[r²SCAN with HSE06 band edges] tetragonal SrMg3SiN4 [I41/a, No. 88], Eu_Sr defect: ZPL (e⁻ capture at q = +1) = 2.29 eV, Franck–Condon shift for electron capture at charge +1 = 0.49 eV, average phonon energy for electron capture in charge state +1 = 64 meV, lower bound on the HR factor for electron capture at charge +1 = 7.7, classical energy barrier to non-radiative electron capture by the defect in charge state +1 = 1.65 eV, peak emission energy E_em for electron capture at charge +1 (if radiative) = 1.80 eV
[r²SCAN] Ba2CuO2F [R-3m]: F_vib including zero-point energy at 50 K = 38 meV atom⁻¹, F_vib including zero-point energy at 100 K = 33 meV atom⁻¹, F_vib including zero-point energy at 200 K = 12 meV atom⁻¹, F_vib including zero-point energy at 298 K = -19 meV atom⁻¹, F_vib including zero-point energy at 600 K = -154 meV atom⁻¹, F_vib including zero-point energy at 1000 K = -391 meV atom⁻¹
[r²SCAN with hybrid band edges] interface between amorphous Sr0.9Hf0.1O1.1 and Si (remark: a learned potential made the glass; this method failed its lab check): conduction band offset of Sr0.9Hf0.1O1.1 with respect to Si = 0.832 eV, valence band offset of Si with respect to Sr0.9Hf0.1O1.1 = 2.399 eV
[r²SCAN] monoclinic La6RhPt5 [C2/m, No. 12]: E_form = -1.15 eV/atom
[r²SCAN+rVV10] SrZn2P2(0001) (P-3m1) deposited on Cs2TeCl6(111) (Fm-3m): work of separation = 0.310 J m-2, shortest interatomic distance across the interface = 2.97 Å, dipole-induced potential shift at the interface = 0.993 eV
[r²SCAN with the gap of HSE06, with independent particles] In3Ga3TeSe5Cl6 [P1]: extinction coefficient k of the film at 193 nm = 1.19, thin-film refractive index (n) at λ = 193 nm = 2.25
[HSE] orthorhombic Rb4Ge(P2Se6)2 [Pca21, No. 29]: unit-cell parameter a = 14.852 Å, lattice constant b = 7.599 Å, unit cell dimension c = 24.783 Å [observed: a = 14.188, b = 7.357, c = 24.291 Å (293 K, diffraction, on the paper's own axes)]
[r²SCAN] monoclinic Sc3HfSi4O13N [P2/m, No. 10]: E_form = -3.27 eV/atom
[r²SCAN+rVV10] In-Al-Zn-O glass (cation ratio In:Al:Zn = 71:22:7) (remark: a learned potential made the glass): k_min(300 K) in the Cahill-Pohl model = 0.96 W/m-K, Cahill–Pohl κ_min(T → ∞) = 1.1 W/m-K, longitudinal sound velocity v_l = 5.33 km/s, shear sound velocity = 2.66 km/s
[r²SCAN] monoclinic ThCN [C2/m, No. 12]: nearest-neighbour C–C distance = 1.25 Å, first-neighbor distance r(Th–N) = 2.36 Å
[HSE] ordered zincblende InGaAs2 [P-4m2, No. 115], Ni hopping between interstitial positions, q = 0: ΔE_m for 3D migration = 0.52 eV
[HSE] monoclinic HfO2 [P21/c], In on Hf's site next to Si on Hf's site (remark: the host may rearrange around In_Hf–Si_Hf(+1)): binding energy of the complex for (In_Hf–Si_Hf) (q = +1) from In_Hf (q = 0) + Si_Hf (q = +1) (positive if bound) = 0.63 eV
[HSE] trigonal Hg2Be4Se3Te3 [P3m1, No. 156]: m_e* = 0.15 m_0
[r²SCAN+rVV10] BeRe2O8 [P-3m1]: m_e* = 4.10 m_0
[r²SCAN] Cu2MnSiS4 [Pmn21], at 600 K: a-axis lattice thermal conductivity = 2.1 W/m-K, lattice thermal conductivity along [010] = 1.9 W/m-K, κ_ph ∥ c = 2.3 W/m-K
[r²SCAN] cubic Gd4IrCd [F-43m, No. 216]: net magnetization = 0.62 Bohr magnetons per atom